First-principles data

| compound | symmetry | system | measured | theory | remark | result |
|---|---|---|---|---|---|---|
| KMgAs | P4/nmm, #129 | - | - | r²SCAN+rVV10 | - | volume 26 Å³/atom |
| Sr3Al3Ge2SbO14 | P321 | Sb vacancy | - | r²SCAN with HSE06 band edges | further charges may be stable | zero-phonon line for hole capture in charge state -2 2.85 eV; lattice relaxation energy for hole capture by the -2 charge state 1.83 eV; emission maximum assuming radiative hole capture by a center of charge -2 1.02 eV; emission linewidth at 300 K for hole capture by the -2 charge state 0.74 eV |
| SrPb5Te6 | C2/m, #12 | - | - | r2SCAN meta-GGA | - | minimum optical phonon frequency ω_min at the Γ point (imaginary modes negative) 25.60 cm-1 |
| Rb | Im-3m | - | bulk modulus = 2.61 GPa (isothermal, diamond anvil cell XRD) | DFT (PBEsol) | - | bulk modulus B0 3 GPa |
| Li2SrP2O7 | R32, #155 | - | - | r²SCAN shifted to the HSE06 gap | - | zero-frequency electronic refractive index 1.51; high-frequency dielectric constant ε∞ 2.28; n at 589 nm 1.52; Δn (long-wavelength limit) 0.000; Δn(589 nm) 0.000; Abbe's number 78 |
| CuNi(CN)4 | Cmcm, #63 | - | - | r²SCAN+rVV10 | - | average Bader volume per Cu atom 10.6 Å^3; average Bader volume per Ni atom 10.9 Å^3; average Bader volume per C atom 10.8 Å^3; average Bader volume per N atom 19.1 Å^3 |
| tetragonal NbP(001) on top of cubic Si(100), lattice match 3 | - | - | - | r²SCAN+rVV10 with HSE06 band edges | this method failed a lab check: a barrier's change between two metals on one substrate | electron injection barrier 0.563 eV; hole injection barrier 0.552 eV |
| NiTa2O6 | P321 | at 300 K | - | r²SCAN+U | - | grain-interior phonon thermal conductivity parallel to a at 100 nm grain size 3.4 W m⁻¹ K⁻¹; single-grain lattice thermal conductivity κl (b axis, 100 nm grain) 3.4 W m⁻¹ K⁻¹; grain-interior phonon thermal conductivity parallel to c at 100 nm grain size 5.7 W m⁻¹ K⁻¹ |
| Pt2ZnGa2 | P-3m1, #164 | - | - | r2SCAN meta-GGA | - | total DOS at the Fermi energy calculated with SOC 0.28 per eV per atom |
| RbPbSbBr6 | P312, #149 | - | - | r²SCAN+rVV10 | - | convex hull distance ΔE_hull 54 meV/atom; atomisation energy per atom 2.80 eV atom⁻¹; density ρ 4.25 g/cc; spin-orbit-corrected formation energy per atom -1.028 eV atom⁻¹ |
| NiWO4 | P2/c | double counting: following, kelvin: 600 | NiWO4 (P2/c): optical gap = 3.0 eV (from a Tauc plot that assumes an indirect gap, at room temperature, by optical absorption, on a platelet of compacted powder) | r²SCAN+DMFT at 600 K, paramagnetic | - | charge gap of the paramagnetic DMFT solution 3.6 eV; largest long-time local moment (z component, paramagnetic DMFT) 1.85 μ_B; maximum DMFT instantaneous local moment √⟨m_z²⟩ 1.89 μ_B |
| Zr8Fe3Ni | P422, #89 | - | - | DFT-LDA | - | volume 18 Å³/atom |
| Na3Ag(NO3)4 | R32, #155 | - | - | r2SCAN meta-GGA | - | conduction-band effective mass 2.00 m₀ |
| Sc6Ni5Cu | Cmmm, #65 | - | - | r2SCAN meta-GGA | - | electric field gradient (EFG) Vzz at copper nuclei -0.22 ×10²¹ V/m²; quadrupole asymmetry parameter for copper 0.55; absolute value of eQV_zz/h at the copper nucleus 1.15 MHz; frequency of the uppermost Cu NQR line 0.605 MHz |
| ScTiIr2 | P4/mmm, #123 | - | - | r2SCAN meta-GGA | - | Im ε_inter at ħω = 3 eV 19; Im ε_inter at ħω = 5 eV 14 |
| Ca3CoRhO6 | P-1, #2 | - | - | r²SCAN+U | - | density of states effective mass for electrons 10 m₀; effective density of states in the conduction band at 300 K 8.5e+20 cm^-3; ΔE to next CB (same spin) 0.00 eV; effective mass of holes 7.2 m₀; m*_DOS,h 5.1 m₀; Nv at 300 K 2.9e+20 cm^-3 |
| In2S3 | Pbam, #55 | - | - | r²SCAN+rVV10 | - | conduction-band effective mass 0.21 m₀ |
| Sn3Pb2Si3 | P3m1 | on the lattice of Sn3Ge2Si3 | - | SCAN+rVV10 | - | density of states N(E) averaged over approximately EF ± 0.2 eV 0.117 states/eV per atom |
| Cr2NiRh2 | C2/m, #12 | - | - | r2SCAN meta-GGA | - | first-neighbor distance r(Cr–Rh) 2.56 Å; first-neighbor distance r(Ni–Rh) 2.60 Å |
| Tl2AgCaBr5 | Cmc2_1, #36 | - | - | r²SCAN+rVV10 | - | E(VB) − E(VB−1) 0.02 eV |
| BiSc3S6 | P2_1/m, #11 | (10-1) face, outermost layer S, subsurface Sc, from the bulk band edges | - | r2SCAN meta-GGA | - | CBM depth below vacuum 4.2 eV |
| orthorhombic tridymite (SiO2) | C222_1, #20 | under biaxial strain of +1% in the (001) plane | unstrained SiO2 (rutile (stishovite), P42/mnm): highest zone-centre phonon = 967 cm⁻¹ (Raman scattering) | DFT (PBEsol) | without LO-TO splitting | highest Γ-point phonon frequency 1233 cm-1 |
| Ta4NbV2 | Cmmm, #65 | - | - | DFT (PBEsol) | - | volume 17 Å³/atom |
| Zr2Nb3Ga4 | P2_1/c, #14 | - | - | r2SCAN meta-GGA | - | bulk modulus B0 150 GPa |